Computed values

When Tl2YAcSe4 (No. 10) is calculated with HSE06, the calculated minimum direct band gap is 2.11 eV, the calculated energy gap including spin-orbit interaction is 1.85 eV and the calculated direct gap Eg,dir with spin-orbit coupling included is 2.02 eV.
When the random-alloy phase of Cu3AsS3.583Se0.417 (No. 121) is calculated with HSE06, the calculated minimum direct band gap is 0.76 eV.
We ran HSE06 on α-CoC4N6 and found that its calculated minimum direct band gap is 4.06 eV.
When C12H13N3O5 (No. 2) is calculated with HSE06, the calculated minimum direct band gap is 4.10 eV and the calculated energy gap including spin-orbit interaction is 4.10 eV.
We ran HSE06 on LiGaSi (No. 216) and found that its calculated minimum direct band gap is 2.14 eV and its calculated energy gap including spin-orbit interaction is 0.52 eV.
We ran HSE06 on K4PtP2S8 (No. 2) and found that its calculated minimum direct band gap is 3.21 eV, its calculated energy gap including spin-orbit interaction is 3.17 eV and its calculated direct gap Eg,dir with spin-orbit coupling included is 3.17 eV.
We ran r²SCAN+rVV10 on Ba4Au2AsP (No. 10) and found that its calculated minimum direct band gap is 0.76 eV and its calculated energy gap including spin-orbit interaction is 0.63 eV.
When Bi3SCl7 (No. 156) is calculated with HSE06, the calculated minimum direct band gap is 3.61 eV, the calculated energy gap including spin-orbit interaction is 2.58 eV and the calculated direct gap Eg,dir with spin-orbit coupling included is 2.85 eV.
We ran HSE06 on La2AgInS5 (No. 36) and found that its calculated minimum direct band gap is 2.25 eV and its calculated energy gap including spin-orbit interaction is 2.25 eV.
We ran HSE06 on Na2UTi2Te6 (No. 12) and found that its calculated minimum direct band gap is 1.31 eV.
We ran HSE06 on C4H20MnN4O18V6 (No. 2) and found that its calculated minimum direct band gap is 2.93 eV.
We ran HSE06 on K4GeO3(NH2)2 (P21/c) and found that its calculated minimum direct band gap is 4.03 eV and its calculated energy gap including spin-orbit interaction is 4.03 eV.
When K2TaNb3O11 (No. 1) is calculated with r²SCAN, the calculated minimum direct band gap is 2.81 eV.
We ran HSE06 on LiSr2CoN2 (P42/mnm) and found that its calculated minimum direct band gap is 1.56 eV.
When RbIO3 (R3m) is calculated with GW (G0W0 from r²SCAN), the calculated minimum direct band gap is 5.12 eV, the Z(VBM) is 0.79, the quasiparticle residue at the bottom of the conduction band is 0.82, the calculated energy gap including spin-orbit interaction is 4.90 eV and the calculated direct gap Eg,dir with spin-orbit coupling included is 4.90 eV. Experimentally, it has an optical gap of 4.0 eV (at an unstated temperature) and a band gap of 4.0 eV (powder).
We ran HSE06 on Ag2CdSnTeSe3 (No. 8) and found that its calculated minimum direct band gap is 0.58 eV and its calculated energy gap including spin-orbit interaction is 0.50 eV.
We ran HSE06 on K2Na4Co2O5 (No. 136) and found that its calculated minimum direct band gap is 3.21 eV.
When BaMgGeSe4 (No. 11) is calculated with HSE06, the calculated minimum direct band gap is 2.14 eV and the calculated energy gap including spin-orbit interaction is 2.04 eV.
We ran HSE06 on GaSnO2F (No. 99) and found that its calculated minimum direct band gap is 3.96 eV, its calculated energy gap including spin-orbit interaction is 3.27 eV and its calculated direct gap Eg,dir with spin-orbit coupling included is 3.95 eV.
When NaY2PaS6 (No. 146) is calculated with HSE06, the calculated minimum direct band gap is 3.35 eV, the calculated energy gap including spin-orbit interaction is 3.20 eV and the calculated direct gap Eg,dir with spin-orbit coupling included is 3.23 eV.
When Cs2Rb4BiSb (No. 187) is calculated with HSE06, the calculated minimum direct band gap is 0.51 eV, the calculated energy gap including spin-orbit interaction is 0.09 eV and the calculated direct gap Eg,dir with spin-orbit coupling included is 0.27 eV.
We ran HSE06 on MgSb2Se4 (No. 36) and found that its calculated minimum direct band gap is 1.75 eV.
We ran HSE06 on Cd3ZnTe4 (No. 215) and found that its calculated minimum direct band gap is 1.71 eV.
We ran HSE06 on SrAu2Te2 (No. 141) and found that its calculated minimum direct band gap is 1.92 eV, its calculated energy gap including spin-orbit interaction is 1.80 eV and its calculated direct gap Eg,dir with spin-orbit coupling included is 1.80 eV.
We ran HSE06 on LaTi4Se8 (No. 166) and found that its calculated minimum direct band gap is 0.87 eV.
We ran HSE06 on Rb2ThCl4F2 (No. 12) and found that its calculated minimum direct band gap is 6.47 eV, its calculated energy gap including spin-orbit interaction is 6.32 eV and its calculated direct gap Eg,dir with spin-orbit coupling included is 6.46 eV.
When Rb2InRhO4 (P-3m1) is calculated with HSE06, the calculated minimum direct band gap is 3.12 eV and the calculated energy gap including spin-orbit interaction is 3.11 eV.
We ran HSE06 on PuCl3 (No. 176) and found that its calculated minimum direct band gap is 3.26 eV.
When TlCuScF6 (No. 5) is calculated with r²SCAN, the calculated minimum direct band gap is 1.57 eV and the calculated energy gap including spin-orbit interaction is 1.54 eV.
When Ba2SiTe2S2 (No. 11) is calculated with HSE06, the calculated minimum direct band gap is 2.55 eV, the calculated energy gap including spin-orbit interaction is 2.16 eV and the calculated direct gap Eg,dir with spin-orbit coupling included is 2.42 eV.
When CsSrCrS4 (No. 11) is calculated with HSE06, the calculated minimum direct band gap is 0.92 eV.
When Bi2Sn2Te2Se3 (No. 164) is calculated with HSE06+D3, the calculated minimum direct band gap is 0.15 eV, the crystallographic density Dx is 7.39 g/cc and the energy relative to competing phases is 20 meV per atom.